Computed values

Ni5Au (Cmmm); r2SCAN; density: 11.6 g/cm³
ZnGeAs1.5P0.5 (I-42d), random alloy; r2SCAN; mean nearest neighbour distances (Zn–As): 2.45 Å; mean nearest neighbour distances (Zn–P): 2.37 Å; mean nearest neighbour distances (Ge–As): 2.43 Å; mean nearest neighbour distances (Ge–P): 2.36 Å
YAuS2 (R-3m), self-trapped hole; r²SCAN+rVV10 (remark: no self-trapped carrier was found); trapping energy: 0.00 eV
ZnKAs (P4/nmm, tetragonal); HSE06; calculated least direct gap: 0.83 eV; calculated band gap with spin-orbit coupling: 0.69 eV
Ba$_{2}$GeP$_{2}$ (P2$_{1}$/c, monoclinic), at 600 K; r²SCAN+rVV10; lattice thermal conductivity within one 100 nm grain (a): 0.86 W/(m K); lattice thermal conductivity within one 100 nm grain (b): 0.96 W/(m K); lattice thermal conductivity within one 100 nm grain (c): 0.99 W/(m K)
Sc$_{3}$GeSe$_{2}$ (Immm, orthorhombic), (103) surface; r2SCAN; work function: 3.4 eV
wurtzite AlAs, at 3 GPa; MS2; volume: 22 Å³/atom [measured: AlAs (F-43m) at ambient pressure: volume 22.67 Å³/atom (diffraction)]
SrSiO$_{3}$ (Pm$\bar{3}$m, cubic), nitrogen-for-oxygen substitution; r²SCAN with HSE06 band edges; unpaired electrons (charge +1): 2; unpaired electrons (charge 0): 1; unpaired electrons (charge -1): 0.00
Ti$_{6}$C$_{5}$F (C2/m, monoclinic); r2SCAN; states at the Fermi level per eV per atom of its element (Ti 3d): 0.56; states at the Fermi level per eV per atom of its element (C 2p): 0.078; states at the Fermi level per eV per atom of its element (F 2p): 0.047
AlGa$_{2}$ScN$_{4}$ (P$\bar{4}$m2, tetragonal), -1% biaxial strain in the (110) plane; PBE0; calculated band gap: 4.2 eV
HgCu$_{2}$GeS$_{2}$Te$_{2}$ (C2, monoclinic), +2% biaxial strain in the (010) plane, other dimensions held; r2SCAN; lowest optical phonon at the zone centre (negative if imaginary): 37.79 cm⁻¹
Ir$_{2}$La$_{3}$Si$_{2}$ (Cmcm, orthorhombic), 193Ir Mössbauer spectrum; r2SCAN; mean isomer shift against Ir metal: 1.14 mm/s
Al$_{3}$CrTa$_{2}$ (R$\bar{3}$m, rhombohedral); r2SCAN; formation energy: -0.3 eV/atom
Sr2Pt4Zn3Sb (P-4m2); r2SCAN; absorption of a small sphere in water (400 to 700 nm): 23 μm²/μm³; absorption of a small sphere in water (700 to 1350 nm): 5.0 μm²/μm³
film of Cu$_{3}$Cd on SiO$_{2}$; r²SCAN with HSE06 band edges (remark: a learned potential made the glass; doubtful); hole barrier: 5.44 eV
Rb2Mn3S4 (Ibam), temperature: 300; Boltzmann equation in the hybrid HSE06; mean width of the phonons, as a share of their frequency, at 300 K by the Boltzmann equation in HSE06: 2.60 %; share of the lattice thermal conductivity that is tunnelling between modes at 300 K by the Boltzmann equation in HSE06: 16.00 %